{"compound": "hexagonal indium mononitride", "system": "biaxially strained by +1.5% in the (0001) plane", "method": "PBE", "volume [Å³/atom]": 17, "observed": "unstrained InN (P63mc): volume 15.39 Å³/atom (diffraction)"}
{"compound": "half-Heusler NiYSb", "method": "PBE", "volume [Å³/atom]": 22, "observed": "volume 20.96 Å³/atom (diffraction)"}
{"compound": "strontium hydride bromide", "space_group": "No. 129", "method": "r2SCAN+rVV10, averaged at 300 K", "mean hole mass [mₑ]": 0.92}
{"compound": "VZrN2", "space_group": "No. 166", "method": "PBEsol", "density of states within about 0.2 eV of the Fermi level [states/eV per atom]": 0.484, "mean Fermi velocity [10⁵ m/s]": 4.467, "shear modulus (Hill average) [GPa]": 165.1, "Young's modulus (Hill average) [GPa]": 416.1, "elastic constant C11 [GPa]": 484.8, "elastic constant C12 [GPa]": 165.6}
{"compound": "AgTe", "space_group": "P21/c", "method": "r2SCAN", "electronic permittivity": 14.78}
{"compound": "ordered Sn0.2Si0.8C", "space_group": "No. 156", "system": "biaxially strained by +0.75% in the (0001) plane", "method": "HSE06@PBE", "calculated smallest direct gap [eV]": 3.444}
{"compound": "Mn2SmBaO6", "space_group": "No. 123", "method": "r2SCAN", "remark": "4f moments left out", "largest atomic moment [μB]": 2.96, "magnetisation [T]": 0.70, "size of the spin polarisation at Fermi level [%]": 100, "lead of parallel spins over the best other order [meV per magnetic atom]": 17}
{"compound": "ordered Sc0.5Al0.5N", "space_group": "No. 156", "system": "biaxially strained by +1.2% in the (0001) plane", "method": "PET-OMAD-S (machine-learned potential)", "energy relative to the unstrained cell [meV/atom]": 2.214, "mean in-plane stress, positive in tension [GPa]": 2.152}
{"compound": "Rb5As4", "space_group": "C2/m", "method": "r2SCAN", "formation energy [eV/atom]": -0.6}
{"compound": "B1 sodium bromide", "system": "pressure: 2 GPa", "method": "rSCAN", "remark": "without LO-TO splitting", "highest zone-center phonon frequency [cm-1]": 169, "observed": "NaBr (Fm-3m): highest zone-centre phonon 135 cm⁻¹ (film, far-infrared transmission)"}
{"compound": "NbWAl6", "space_group": "Cmmm", "method": "r2SCAN", "phonon-limited resistivity at 300 K [μΩ cm]": 48}
{"compound": "TaTiInO6", "space_group": "No. 14", "method": "strained cells' stresses (r2SCAN)", "longitudinal modulus, as AMSET was given it [GPa]": 302}
{"compound": "NO2Br", "space_group": "No. 36", "method": "r2SCAN+rVV10", "net magnetic moment [μB/atom]": 0.0}
{"compound": "YCaB8", "space_group": "No. 47", "method": "r2SCAN", "volume [Å³/atom]": 11}
{"compound": "Al3As2Sb(11-20) slab", "space_group": "No. 156", "system": "film thickness 6.3 Å", "method": "HSE06@PBE", "surface electron affinity [eV]": 4.8}
{"compound": "NiBr2Cl2", "space_group": "No. 164", "system": "start: HSE06", "method": "spin-polarised G₀W₀@HSE06 (with PBE+U's spin-orbit coupling added)", "band gap by G0W0 from HSE06 with spin-orbit coupling [eV]": 2.30, "splitting of the conduction edge between the spins by G0W0 from HSE06 with spin-orbit coupling [eV]": 0.96, "margin from the conduction edge up to the lowest empty d level by G0W0 from HSE06 with spin-orbit coupling [eV]": 0.00}
{"compound": "Bi2TlLi2", "space_group": "No. 107", "method": "r2SCAN+rVV10", "share of sunlight that a flat surface absorbs [%]": 28, "plasmonic quality −ε1/ε2 at 350 nm": 0.62, "ratio of the second-greatest to the greatest of the three principal plasma energies": 1}
{"compound": "LiI", "space_group": "Fm-3m", "method": "PET-OMAD-S (machine-learned potential)", "formation energy [eV/atom]": -1.3, "observed": "formation enthalpy -1.401 eV/atom (cubic, 298 K)"}
{"compound": "V2O3F4", "space_group": "No. 15", "method": "r2SCAN+U", "net magnetic moment [μB/atom]": 0.0}
{"compound": "PdLaKO3", "space_group": "No. 12", "method": "r2SCAN", "formation energy [eV/atom]": -2.2}
{"compound": "ZrRbCsI6", "space_group": "No. 216", "method": "r2SCAN+rVV10", "formation energy [eV/atom]": -1.4}
{"compound": "Zn4KAsP2", "space_group": "No. 166", "method": "PBEsol, averaged at 300 K", "mean hole mass [mₑ]": 0.50}
{"compound": "wurtzite MgSe", "space_group": "P63mc", "method": "PBEsol", "bulk modulus [GPa]": 48, "observed": "MgSe (Fm-3m): bulk modulus 62.8 GPa (powder, energy-dispersive X-ray diffraction under pressure)"}
{"compound": "Cu2BaAs2", "space_group": "No. 139", "method": "HSEsol", "density [g/cm³]": 7.09, "energy above competing phases [meV/atom]": 1}
{"compound": "AgRuTa2", "space_group": "No. 139", "method": "PBEsol", "volume [Å³/atom]": 16}
{"compound": "GaPSeS3", "space_group": "P21/c", "method": "r2SCAN+rVV10", "calculated least direct gap [eV]": 2.27}
{"compound": "NaBaSrPt", "space_group": "P3m1", "method": "r2SCAN", "formation energy [eV/atom]": -0.5}
{"compound": "Zr2PbBaO6", "space_group": "No. 121", "method": "MACE-MPA-0 (machine-learned potential)", "lowest optical phonon at the zone centre (negative if imaginary) [cm⁻¹]": -67.77}
{"compound": "Pt2BaGe2", "space_group": "No. 129", "method": "r2SCAN", "share of sunlight that a flat surface absorbs [%]": 39, "plasmonic quality −ε1/ε2 at 532 nm": 0.40, "reflectance at 532 nm [%]": 55, "transmittance of daylight through a film 10 nm thick [%]": 38}
{"compound": "barium disilicate", "space_group": "No. 31", "method": "r2SCAN", "net magnetic moment [μB/atom]": 0.0}
{"compound": "NbTiSi4", "space_group": "No. 139", "method": "MACE-MPA-0 (machine-learned potential)", "shear modulus (Hill average) [GPa]": 72.08, "Young's modulus (Hill average) [GPa]": 185.4, "elastic constant C11 [GPa]": 231.8, "elastic constant C12 [GPa]": 60.29, "elastic constant C13 [GPa]": 122.8, "elastic constant C33 [GPa]": 248.1}
{"compound": "lithium calcium germanate", "space_group": "No. 121", "method": "HSE06", "calculated least direct gap [eV]": 6.23}